First-principles data

[r2SCAN+rVV10 with HSE06 band edges] BiAl2Se4 in P4/nnc, tetragonal, Cl dopant on a Se site (Cl_Se), under the most favorable growth conditions for the defect: formation energy with the Fermi level at midgap = 0.71 eV
[r²SCAN] VW6Mo in P4/mmm, tetragonal: Vzz at the V nucleus = -0.27 ×10²¹ V/m², electric field gradient asymmetry η at the vanadium nucleus = 0.00, V quadrupolar coupling constant CQ (absolute value) = 0.341 MHz, highest ν_NQR(V) = 0.073 MHz, Vzz at the Mo nucleus = 0.51 ×10²¹ V/m², electric field gradient asymmetry η at the molybdenum nucleus = 0.00
[r2SCAN + spin-orbit coupling] NbIrS4 in Pmn21, holes (remark: The undoped crystal's own electrons and holes change the coefficient by 10 μV/K or more up to 10¹⁸ per cm³ at 300 K, up to 10²⁰ at 600 K and up to 10²⁰ at 900 K, and the second set's often at heavier doping and lower temperature too. Those values, of which some even have their sign reversed, hang on the gap, and on giving electrons and holes the same relaxation time. r2SCAN usually makes a gap too narrow. HSE06 gives these bands a gap of 0.85 eV): Seebeck coefficient at 300 K and a carrier concentration of 1e+18 cm⁻³ = 589 uV/K, Seebeck coefficient at 300 K and a carrier concentration of 1e+19 cm⁻³ = 420 uV/K, Seebeck coefficient at 300 K and a carrier concentration of 1e+20 cm⁻³ = 221 uV/K, Seebeck coefficient at 300 K and a carrier concentration of 1e+21 cm⁻³ = 27 uV/K
[r²SCAN] CaPt2Ge in Cmcm: (ρλ)_max (worst transport axis) = 50.6 ×10⁻¹⁶ Ω m²
[r²SCAN] MgBeSe2 in I-42d: calculated lowest direct bandgap = 3.26 eV
[r²SCAN] ordered CuTe0.5S1.5 in Cc, monoclinic: frequency of the strongest Raman-active phonon = 325 cm^-1, percentage share of the strongest Raman line in the spectrum's area = 29, scattering efficiency of the strongest Raman-active phonon = 49000 ×10⁻⁹ per cm per sr, Raman efficiency summed over all modes = 170000 ×10⁻⁹ per cm per sr, isotropic average of the electronic dielectric tensor = 11.66
[r²SCAN] CaPdCuGa in R3m, rhombohedral: closest Pd–Ga contact distance = 2.51 Å, closest Cu–Ga contact distance = 2.53 Å, closest Ca–Cu contact distance = 2.86 Å
[HSE06] TaMoSi in P-62m, hexagonal: frequency of the lowest Γ-point optical mode (negative values denote imaginary frequencies) = 96.44 cm^-1
[r2SCAN+rVV10] BiN2F3 in P21/m: 44 component of the elastic stiffness tensor in Voigt notation = 1.7 GPa, 55 component of the elastic stiffness tensor in Voigt notation = 6.4 GPa, 66 component of the elastic stiffness tensor in Voigt notation = 1.5 GPa, 15 component of the elastic stiffness tensor in Voigt notation = 2.5 GPa, 25 component of the elastic stiffness tensor in Voigt notation = -1.1 GPa, 35 component of the elastic stiffness tensor in Voigt notation = -1.8 GPa
[HSE06] alpha-germanium selenide in Pnma, orthorhombic: calculated energy gap = 1.38 eV; vs measured: band gap 1.2 eV (optical)
[r²SCAN] LaAu6Al3 in P1, triclinic: mean atomic volume = 19.6 Å³/atom
[r2SCAN+rVV10] HgAs in R-3m, rhombohedral: electron effective mass = 0.19 m0